DFT results

Hf1 Lu3 Pd4 (Cm, no. 8) (uniaxial [001] strain of -0.8%) was studied in PET-OMat-S (machine-learned potential), where its lowest optical phonon frequency at Γ (imaginary shown as negative) equals 47.80 cm-1.
Within HISS+SOC, Te (P212121, no. 19) is found to have a computed direct band gap of 0.953 eV. When Te (P3121) is measured, the band gap is 0.34 eV (at 10 K, by optical absorption, on a single crystal).